{"formula": "Na₃Li₃Fe₂F₁₂ fluoride garnet", "xc": "r2SCAN+U", "highest lattice vibrational frequency [1/cm]": 625, "maximum ω_LO(Γ) [1/cm]": 623, "centroid of the phonon DOS [1/cm]": 290, "Θ_D from the first moment of the phonon DOS [K]": 557, "largest phonon DOS gap [1/cm]": 32, "zero-point vibrational energy (ZPVE) [meV atom⁻¹]": 54.0}
{"formula": "BaPb2BrF5", "sg": "P4/nmm", "xc": "r²SCAN", "highest lattice vibrational frequency [1/cm]": 392, "maximum ω_LO(Γ) [1/cm]": 382, "centroid of the phonon DOS [1/cm]": 166, "Θ_D from the first moment of the phonon DOS [K]": 318, "largest phonon DOS gap [1/cm]": 0, "zero-point vibrational energy (ZPVE) [meV atom⁻¹]": 30.8}
{"formula": "LiLaO₂", "sg": "P2₁/c", "xc": "r²SCAN", "highest lattice vibrational frequency [1/cm]": 653, "maximum ω_LO(Γ) [1/cm]": 653, "centroid of the phonon DOS [1/cm]": 303, "Θ_D from the first moment of the phonon DOS [K]": 581, "largest phonon DOS gap [1/cm]": 12, "zero-point vibrational energy (ZPVE) [meV atom⁻¹]": 56.3}
{"formula": "Ca2NbWN5", "sg": "Cmc21", "xc": "r²SCAN", "highest lattice vibrational frequency [1/cm]": 961, "centroid of the phonon DOS [1/cm]": 375, "Θ_D from the first moment of the phonon DOS [K]": 719, "largest phonon DOS gap [1/cm]": 61, "zero-point vibrational energy (ZPVE) [meV atom⁻¹]": 69.7, "specific heat c_v at 298 K [kJ/(kg K)]": 0.394}
{"formula": "Ga₂Te₃", "sg": "Cc", "xc": "r2SCAN+rVV10", "highest lattice vibrational frequency [1/cm]": 243, "maximum ω_LO(Γ) [1/cm]": 242, "centroid of the phonon DOS [1/cm]": 127, "Θ_D from the first moment of the phonon DOS [K]": 243, "largest phonon DOS gap [1/cm]": 34, "zero-point vibrational energy (ZPVE) [meV atom⁻¹]": 23.5, "experiment": "Ga2Te3 (zinc-blende, F-43m): Debye temperature = 245 K (polycrystal, from elastic constants, sound velocities)"}
{"formula": "MnZr(AsO₄)₂", "sg": "I4̄m2", "xc": "r2SCAN+U", "highest lattice vibrational frequency [1/cm]": 953, "maximum ω_LO(Γ) [1/cm]": 925, "centroid of the phonon DOS [1/cm]": 398, "Θ_D from the first moment of the phonon DOS [K]": 764, "largest phonon DOS gap [1/cm]": 233, "zero-point vibrational energy (ZPVE) [meV atom⁻¹]": 74.0}
{"formula": "BaInAlF₆", "sg": "P3m1", "xc": "r²SCAN", "highest lattice vibrational frequency [1/cm]": 648, "maximum ω_LO(Γ) [1/cm]": 648, "centroid of the phonon DOS [1/cm]": 253, "Θ_D from the first moment of the phonon DOS [K]": 486, "largest phonon DOS gap [1/cm]": 110, "zero-point vibrational energy (ZPVE) [meV atom⁻¹]": 47.1}
{"formula": "K₃AsSe₃", "sg": "P2₁3", "xc": "r2SCAN+rVV10", "highest lattice vibrational frequency [1/cm]": 253, "maximum ω_LO(Γ) [1/cm]": 253, "centroid of the phonon DOS [1/cm]": 119, "Θ_D from the first moment of the phonon DOS [K]": 228, "largest phonon DOS gap [1/cm]": 60, "zero-point vibrational energy (ZPVE) [meV atom⁻¹]": 22.1}
{"formula": "KSn2Cl5", "sg": "I4/mcm", "xc": "r2SCAN+rVV10", "highest lattice vibrational frequency [1/cm]": 264, "maximum ω_LO(Γ) [1/cm]": 263, "centroid of the phonon DOS [1/cm]": 119, "Θ_D from the first moment of the phonon DOS [K]": 228, "largest phonon DOS gap [1/cm]": 0, "zero-point vibrational energy (ZPVE) [meV atom⁻¹]": 22.1}
{"formula": "Na₂UF₈", "sg": "I4/mmm", "xc": "r²SCAN", "remark": "has imaginary modes", "highest lattice vibrational frequency [1/cm]": 576}
{"formula": "WO(P₂O₇)", "sg": "C2/m", "xc": "r2SCAN+rVV10", "highest lattice vibrational frequency [1/cm]": 1373, "maximum ω_LO(Γ) [1/cm]": 1372, "centroid of the phonon DOS [1/cm]": 518, "Θ_D from the first moment of the phonon DOS [K]": 994, "largest phonon DOS gap [1/cm]": 133, "zero-point vibrational energy (ZPVE) [meV atom⁻¹]": 96.3}
{"formula": "stannite Cu₂HgSiTe₄", "xc": "r2SCAN+rVV10", "highest lattice vibrational frequency [1/cm]": 363, "maximum ω_LO(Γ) [1/cm]": 361, "centroid of the phonon DOS [1/cm]": 137, "Θ_D from the first moment of the phonon DOS [K]": 262, "largest phonon DOS gap [1/cm]": 140, "zero-point vibrational energy (ZPVE) [meV atom⁻¹]": 25.4}
{"formula": "InBi", "sg": "P4/nmm", "xc": "r2SCAN+rVV10", "highest lattice vibrational frequency [1/cm]": 135, "centroid of the phonon DOS [1/cm]": 74, "Θ_D from the first moment of the phonon DOS [K]": 142, "largest phonon DOS gap [1/cm]": 0, "zero-point vibrational energy (ZPVE) [meV atom⁻¹]": 13.8, "specific heat c_v at 298 K [kJ/(kg K)]": 0.152, "experiment": "Debye temperature = 120 K (single crystal, calorimetric, adiabatic heat-pulse calorimetry)"}
{"formula": "MgNH", "sg": "P6/m", "xc": "r²SCAN", "highest lattice vibrational frequency [1/cm]": 3463, "centroid of the phonon DOS [1/cm]": 761, "Θ_D from the first moment of the phonon DOS [K]": 1460, "largest phonon DOS gap [1/cm]": 2507, "zero-point vibrational energy (ZPVE) [meV atom⁻¹]": 141.5, "specific heat c_v at 298 K [kJ/(kg K)]": 1.18}
{"formula": "SrMnPtO₆", "sg": "P312", "xc": "r²SCAN", "remark": "may be too low, without LO-TO splitting", "highest lattice vibrational frequency [1/cm]": 673}
{"formula": "CsKNaSb", "sg": "P3̄m1", "xc": "r2SCAN+rVV10", "highest lattice vibrational frequency [1/cm]": 163, "maximum ω_LO(Γ) [1/cm]": 163, "centroid of the phonon DOS [1/cm]": 89, "Θ_D from the first moment of the phonon DOS [K]": 171, "largest phonon DOS gap [1/cm]": 12, "zero-point vibrational energy (ZPVE) [meV atom⁻¹]": 16.5}
{"formula": "NaMgH3", "sg": "Pnma", "xc": "r²SCAN", "highest lattice vibrational frequency [1/cm]": 1491, "centroid of the phonon DOS [1/cm]": 623, "Θ_D from the first moment of the phonon DOS [K]": 1195, "largest phonon DOS gap [1/cm]": 143, "zero-point vibrational energy (ZPVE) [meV atom⁻¹]": 115.8, "specific heat c_v at 298 K [kJ/(kg K)]": 1.37}
{"formula": "Co₇Ir", "sg": "Fm3̄m", "xc": "r²SCAN", "highest lattice vibrational frequency [1/cm]": 281, "centroid of the phonon DOS [1/cm]": 193, "Θ_D from the first moment of the phonon DOS [K]": 370, "largest phonon DOS gap [1/cm]": 0, "zero-point vibrational energy (ZPVE) [meV atom⁻¹]": 35.9, "specific heat c_v at 298 K [kJ/(kg K)]": 0.306}
{"formula": "CaVO₂", "sg": "R3̄m", "xc": "r2SCAN+U", "highest lattice vibrational frequency [1/cm]": 577, "centroid of the phonon DOS [1/cm]": 330, "Θ_D from the first moment of the phonon DOS [K]": 633, "largest phonon DOS gap [1/cm]": 6, "zero-point vibrational energy (ZPVE) [meV atom⁻¹]": 61.3, "specific heat c_v at 298 K [kJ/(kg K)]": 0.651}
{"formula": "MnIn(BF₄)₂", "sg": "P3̄m1", "xc": "r2SCAN+U", "remark": "has imaginary modes; may be too low, without LO-TO splitting", "highest lattice vibrational frequency [1/cm]": 1142}
{"formula": "MgV3O9", "sg": "C2/c", "xc": "r²SCAN", "remark": "has imaginary modes; may be too low, without LO-TO splitting", "highest lattice vibrational frequency [1/cm]": 994}
{"formula": "Sr₂YMoO₆ double perovskite", "xc": "r2SCAN+U", "highest lattice vibrational frequency [1/cm]": 779, "centroid of the phonon DOS [1/cm]": 299, "Θ_D from the first moment of the phonon DOS [K]": 574, "largest phonon DOS gap [1/cm]": 101, "zero-point vibrational energy (ZPVE) [meV atom⁻¹]": 55.6, "specific heat c_v at 298 K [kJ/(kg K)]": 0.448}
{"formula": "KZnBe₃F₉", "sg": "P6̄c2", "xc": "r²SCAN", "highest lattice vibrational frequency [1/cm]": 993, "centroid of the phonon DOS [1/cm]": 378, "Θ_D from the first moment of the phonon DOS [K]": 725, "largest phonon DOS gap [1/cm]": 74, "zero-point vibrational energy (ZPVE) [meV atom⁻¹]": 70.3, "specific heat c_v at 298 K [kJ/(kg K)]": 0.856}
{"formula": "BiAlTeO₆", "sg": "P312", "xc": "r²SCAN", "highest lattice vibrational frequency [1/cm]": 760, "maximum ω_LO(Γ) [1/cm]": 756, "centroid of the phonon DOS [1/cm]": 394, "Θ_D from the first moment of the phonon DOS [K]": 757, "largest phonon DOS gap [1/cm]": 9, "zero-point vibrational energy (ZPVE) [meV atom⁻¹]": 73.3}